Within r2SCAN+U, F9 Ni1 Tl3 Zn2 (P-3m1) is found to have a formation energy per atom of -2.3 eV atom⁻¹. Within r²SCAN, Al5 Pt1 (I4/mcm) is found to have a formation energy per atom of -0.5 eV atom⁻¹. Within HSE06, Si1 Ti1 (Cmcm) (remark: doubtful: it includes the strain energy of another functional's geometry) is found to have a formation energy per atom of -0.8 eV atom⁻¹. Measurements on Si1 Ti1 (Pnma) find a formation enthalpy of -39.2 kcal/mol (298 K). Within r²SCAN, Ga5 Pr1 (Immm) (no spin) is found to have a formation energy per atom of -0.3 eV atom⁻¹. Ga1 K1 Sn1 Te3 (Cmcm) was studied in r2SCAN+rVV10, where its formation energy per atom equals -0.6 eV atom⁻¹. Bi2 Si1 Ta3 (P4/nmm) was studied in r2SCAN+rVV10, where its formation energy per atom equals 0.0 eV atom⁻¹. BaThO3 (Pnma) was studied in HSE06, where its formation energy per atom equals -3.5 eV atom⁻¹. Hf5 S3 Te1 (Cm) was studied in r²SCAN, where its formation energy per atom equals -1.1 eV atom⁻¹. Ni3 V5 Y4 (R-3m) was studied in r²SCAN, where its formation energy per atom equals 0.0 eV atom⁻¹. La2HfO5 (Pnma) was studied in r²SCAN, where its formation energy per atom equals -3.8 eV atom⁻¹. Within r²SCAN, Cu1 Na1 Se5 Zr2 (Cmcm) is found to have a formation energy per atom of -1.4 eV atom⁻¹. D019 YAl₃ was studied in PET-OMATPES (a learned potential that was trained on r2SCAN), at its own relaxed structure and not DFT's, where its formation energy per atom equals -0.5 eV atom⁻¹. In the lab, YAl3 (P63/mmc) shows a formation enthalpy of -185.6 kJ/mol (Calvet calorimetry). Within r2SCAN+U, olivine FePO₄ (Pnma) is found to have a formation energy per atom of -2.2 eV atom⁻¹. In the lab, it shows a formation enthalpy of -299.6 kcal/mol (heterosite). Within r²SCAN, I5 Na1 Sn2 (Cmcm) is found to have a formation energy per atom of -0.7 eV atom⁻¹. Within SevenNet-l3i5 (machine-learned potential), Sn4O5 (C2/m) is found to have a formation energy per atom of -1.2 eV atom⁻¹. Within HSE06, Ca3 Ga2 O6 (P2₁) is found to have a formation energy per atom of -2.5 eV atom⁻¹. Within r2SCAN+rVV10, Cl6 Ge2 Na1 Tl1 (C2/c) is found to have a formation energy per atom of -1.2 eV atom⁻¹. Within HSE06, Ir1 Pt4 (I4/m) is found to have a formation energy per atom of 0.0 eV atom⁻¹. Within optB88-vdW, Mg1 Se4 Zn3 (R3m) (remark: doubtful: it includes the strain energy of another functional's geometry) is found to have a formation energy per atom of -0.9 eV atom⁻¹. Cd1 O6 S1 Ti1 (P-31c) was studied in PBEsol, where its formation energy per atom equals -1.7 eV atom⁻¹. Al3 As1 Ga1 P3 (Pmm2) was studied in PET-OMat-S (machine-learned potential), where its formation energy per atom equals -0.5 eV atom⁻¹. Within HSE06, BaCu4As2 (Cmmm) is found to have a formation energy per atom of -0.5 eV atom⁻¹. H2 O2 Sr1 (Pnma) was studied in HSEsol, where its formation energy per atom equals -2.0 eV atom⁻¹. In the lab, it shows a formation enthalpy of -228.7 kcal/mol (298 K). β-MnO₂ (P4₂/mnm) was studied in PBEsol, where its formation energy per atom equals -1.7 eV atom⁻¹. As measured, it has a formation enthalpy of -520 kJ/mol (298 K, Kubaschewski thermochemical tables). Within r2SCAN+rVV10, Ir3 Mn1 O8 (R-3m) (remark: doubtful: it includes the strain energy of another functional's geometry) is found to have a formation energy per atom of -1.0 eV atom⁻¹. Within r²SCAN, Mg1 Sb4 Sn2 Zn1 (I-4) is found to have a formation energy per atom of -0.2 eV atom⁻¹. Hf1 Pb1 S3 Te1 (P3m1) was studied in HSE06 (remark: doubtful: it includes the strain energy of another functional's geometry), where its formation energy per atom equals -0.8 eV atom⁻¹. Within rMS-RPBEl, Ag2SeO4 (Fddd) (remark: doubtful: it includes the strain energy of another functional's geometry) is found to have a formation energy per atom of -0.3 eV atom⁻¹. In experiments on it, the formation enthalpy is -420.5 kJ/mol (compiled standard enthalpy of formation). Ag2HgSnTe2Se2 (Fmm2) was studied in r2SCAN+rVV10, where its formation energy per atom equals -0.2 eV atom⁻¹. AgNiCl2F3 (C2/c) was studied in r2SCAN+U, where its formation energy per atom equals -1.2 eV atom⁻¹. Within r²SCAN, Nb1 Ru3 Si4 (R3) is found to have a formation energy per atom of -0.6 eV atom⁻¹. Within AM05, Si1 U3 (I4/mcm) is found to have a formation energy per atom of -0.3 eV atom⁻¹. Experiment gives it a formation enthalpy of -100 kJ/mol, or -0.27 eV/atom (fluorine bomb calorimetry).